Simulation summary

Pb₂CeF₈ (lead cerium fluoride) [C2/m, No. 12] by r²SCAN+rVV10 → computed least direct gap with spin-orbit coupling 1.32 eV
Rb2AgNbSe4 [Fddd] by r²SCAN and r²SCAN+rVV10 → highest polar longitudinal frequency 325 cm-1
LaIrGeSi [Cmcm, No. 63], 193Ir Mössbauer spectrum by DFT (r2SCAN) → isomer shift against Ir metal (Ir) 0.83 mm/s
Cu₂AsPO₇ [Cm, No. 8] by r²SCAN and HSE06 → largest shear thickness coupling k2 1.9 %, largest clamped film e31f 0.49 C/m², largest harvesting figure 2.8 GPa
Ag₂SnGeS₄ [Pmn2₁, No. 31] by DFT (r2SCAN) → highest phonon frequency 408 cm-1, highest longitudinal phonon frequency at gamma 405 cm-1, mean phonon frequency 168 cm-1, Debye temperature of the mean phonon frequency 323 K, widest phonon gap 67 cm-1, zero point energy 31.3 meV/atom
(010) MgZn₄Se₄Te surface [Imm2, No. 44], 8.2 Å thick layer by DFT (r2SCAN) → surface electron affinity 3.5 eV
Dy₂OSeF₂ [P6₃/m, No. 176] by DFT (r2SCAN) (remark: 4f levels left out) → energy above hull 0.0 meV/atom, density 8.02 g/cm³
HoWO4Br [P-1] by hybrid DFT (HSE06) (remark: 4f levels left out) → computed band gap 3.7 eV
SrZnAl₂O₅ (strontium zinc aluminum oxide) [C2, No. 5] by r²SCAN+D4 → lowest optical phonon at the zone centre (negative if imaginary) 31.44 cm⁻¹, mean electronic relative permittivity 3.320, long-wavelength refractive index (mean over directions) 1.822
SrLaN2 [C2/m] by DFT (r2SCAN) → mean Bader basin volume (Sr) 18.6 Å³, mean Bader basin volume (La) 26.4 Å³, mean Bader basin volume (N) 17.2 Å³
YTaS₄ (yttrium tantalum sulfide) [C2/c, No. 15] by r²SCAN+rVV10 shifted to the HSE06 gap → computed onset above band gap 0.18 eV, onset of direct absorption at 10 per μm 2.87 eV, direct absorption at 589 nm 0.00 per μm, efficiency of an ideal solar cell 0.5 μm thick by direct absorption 12.0 %
HfSbSe₄ [C2/m, No. 12] by r²SCAN+rVV10 → interband ε2 (3 eV) 4.7, interband ε2 (5 eV) 10
Sr₃V₂O₃S₄ [P6₃, No. 173] by DFT (r2SCAN) (remark: without LO-TO splitting) → highest zone-center phonon 851 cm⁻¹
K₅PuO₅ (potassium plutonium oxide) [C2/c, No. 15] by r²SCAN+U → magnetisation 0.16 T
Ba₂CmIrO₆ [Fm3̄m, No. 225] by DFT (r2SCAN) → sizes of spin moments (with spin-orbit coupling, Cm) 5.91 μB, sizes of spin moments (with spin-orbit coupling, Ir) 0.68 μB, net spin moment (with spin-orbit coupling) 4.99 μB per formula unit
r-BN [R3m, No. 160] by rev-vdW-DF2 → volume 9 Å³ per atom; vs observed: BN (F-43m): volume = 5.91 Å³/atom (diffraction)
HfO₂-Ta₂O₅-La₂O₃ glass (molar ratio 57.1:25:17.9) by r²SCAN+rVV10 (remark: a learned potential made the glass) → harmonic heat capacity (100 K) 0.129 J/(g K), harmonic heat capacity (150 K) 0.187 J/(g K), harmonic heat capacity (200 K) 0.231 J/(g K), harmonic heat capacity (250 K) 0.264 J/(g K), harmonic heat capacity (300 K) 0.288 J/(g K), harmonic heat capacity (400 K) 0.319 J/(g K)
GaAl₃N₄ (gallium aluminum nitride) [Pmn2₁, No. 31] by DFT (r2SCAN) → largest Pockels coefficient 1.78 pm/V, largest n3r 17.5 pm/V, largest n3r over the permittivity along the field 1.86 pm/V
La₄BiTe₃ (lanthanum bismuth telluride) [R3̄m, No. 166] by r²SCAN+rVV10 → states at Fermi level with spin-orbit coupling 0.59 per eV per atom
auerbakhite (Tl₂MnAs₂S₅) by DFT (r2SCAN) → energy above hull 6 meV/atom, cohesive energy 3.27 eV/atom, density 5.12 g/cm³, formation energy with spin-orbit coupling -0.456 eV/atom
Sc₅Ru₆Si (scandium ruthenium silicide) [Immm, No. 71] by DFT (r2SCAN) → plasma frequency 4.10 eV, rms Fermi velocity 4.47 ×10⁵ m/s, resistivity times mean free path 14.3 ×10⁻¹⁶ Ω m², lowest plasma frequency 3.00 eV, highest plasma frequency 5.63 eV, resistivity times mean free path along best axis 8.24 ×10⁻¹⁶ Ω m²
SrCuScS₃ (strontium copper scandium sulfide) [C2/m, No. 12] by DFT (r2SCAN) → distance to the next valence band 0.26 eV
Fm-3m LiF(100) on Fm-3m ThO2(111) by r²SCAN+rVV10 with HSE06 band edges → valence offset (film less substrate) -2.99 eV, conduction offset (film less substrate) 2.83 eV
TiAsSe₄ [C2/m, No. 12] by r²SCAN+rVV10 → absorption of a small sphere in water (400 to 700 nm) 12 μm²/μm³, absorption of a small sphere in water (700 to 1350 nm) 5.9 μm²/μm³
C₂₈H₃₇N₃O₉ [P1, No. 1] by r²SCAN+rVV10 shifted to the HSE06 gap → onset of direct absorption at 1 per μm 3.04 eV, computed onset above band gap 0.01 eV, direct absorption at 589 nm 0.00 per μm, efficiency of an ideal solar cell 0.5 μm thick by direct absorption 2.2 %
Ta2NbPt8 [C2/m] by DFT (r2SCAN) → states at the Fermi level per eV per atom of its element (Ta 5d) 0.60, states at the Fermi level per eV per atom of its element (Nb 4d) 0.57, states at the Fermi level per eV per atom of its element (Pt 5d) 0.25
Co₂B (cobalt boride) [I4/mcm, No. 140], (111)-oriented surface by DFT (r2SCAN) → work function 4.7 eV
AgCr₂Se₄ (silver chromium selenide) [R3̄m, No. 166] by DFT (r2SCAN) → density 5.54 g/cm³, energy above competing phases 46 meV/atom, cohesive energy 3.46 eV/atom, states at Fermi level 0.37 per eV per atom
Ga₃AlSb₄ (gallium aluminum antimonide) [P4̄3m, No. 215], (110)-oriented surface, terminated by Ga₂Sb₂ over GaAlSb₂, from the bulk band edges by r²SCAN+rVV10 → surface electron affinity 4.0 eV
hexagonal Zr(0001) on a cubic V₃Ge(111) substrate by r²SCAN+rVV10 → work of separation 4.03 J/m², shortest distance across 2.65 Å, contact potential 0.137 eV
La₂Pd₂AsPO₂ [P4mm, No. 99], 600 K by DFT (r2SCAN) → median free path (heat carriers) 5.4 nm, median speed (heat carriers) 2.2 km/s, median lifetime (heat carriers) 3.2 ps
La₃Pt₂Cu₂Ge₄ (lanthanum platinum copper germanide) [Immm, No. 71] by DFT (r2SCAN) → states at the Fermi level 0.66 per eV per atom